Calculated properties

Compound & Symmetry & Method & Bulk elastic modulus [GPa] & expt. \\
\hline
Cu₂YKP₂ & #164 & r2SCAN+rVV10 & 66 & - \\
MnCrSc & #24 & DFT-r2SCAN & 62 & - \\
PtCa₈ & #225 & PET-OMat-S (machine-learned potential) & 19 & - \\
Ca2IrZn2 & C2/m & DFT-r2SCAN & 50 & - \\
Cr₂Ca₃Si₃O₁₂ garnet & - & DFT-PBE & 143 & bulk modulus 155 GPa (uvarovite, powder, 298 K, Birch fit with B' fixed at 5, high-pressure X-ray diffraction) \\
Ga₂ZnNiLa & #44 & DFT-r2SCAN & 90 & - \\
CoCa₅O₆ & #12 & r2SCAN+U & 125 & - \\
AlFe₂Y & #51 & DFT-r2SCAN & 90 & - \\
W6PtAl & Pm-3 & DFT-PBEsol & 297 & - \\
NbRhGe & F-43m & DFT-r2SCAN & 190 & - \\
La₄N₂Te₂S & #12 & r2SCAN+rVV10 & 58 & - \\
CuLaSi₂ & #166 & PET-OMAD-S (machine-learned potential) & 92 & - \\
Cd2TiO4 & Fd-3m & DFT-r2SCAN & 156 & - \\
nickelphosphide (Ni₃P) & - & HSE06+D3 & 223 & bulk modulus 195 GPa (schreibersite, 298 K, isothermal, third-order Birch-Murnaghan fit, powder and single-crystal data, synchrotron XRD compression) \\
Ru₂YGe₂ & #139 & DFT-r2SCAN & 147 & - \\
V₄O₁₃P₂ & #1 & r2SCAN+U & 116 & - \\
CuRh3Al4 & Pmmm & DFT-HSE06 & 188 & - \\
AlB2-type VB₂ & #191 & r2SCAN+rVV10 & 300 & bulk modulus 262 GPa (high-pressure X-ray diffraction) \\
TiFePt6 & P4/mmm & DFT-r2SCAN & 254 & - \\
cubic BAs & #216 & AM05 & 139 & bulk modulus 148 GPa (cubic) \\
Ga₃ZnNi₄ & #123 & DFT-r2SCAN & 175 & - \\
Cu₂LiO₂ & #62 & DFT-r2SCAN & 101 & - \\
CuSbS & #31 & DFT-r2SCAN & 78 & - \\
TaTiC₂ & #166 & DFT-r2SCAN & 298 & - \\
C₁₂H₁₉NNiSi & #2 & r2SCAN+rVV10 & 11 & - \\
NbZr₄C₅ & #139 & DFT-r2SCAN & 245 & - \\
Cu₂Sr₅O₈ & #139 & DFT-r2SCAN & 107 & - \\
ScInTe3 & P21/m & DFT-PBEsol & 27 & - \\
Rh₄Ca₂GeSb₃ & #115 & DFT-r2SCAN & 113 & - \\
LuLaO₂ & #166 & DFT-r2SCAN & 130 & - \\
SrCu2O2 & I41/amd & DFT-r2SCAN & 83 & - \\
α-PdCl₂ & - & r2SCAN+rVV10 & 23 & - \\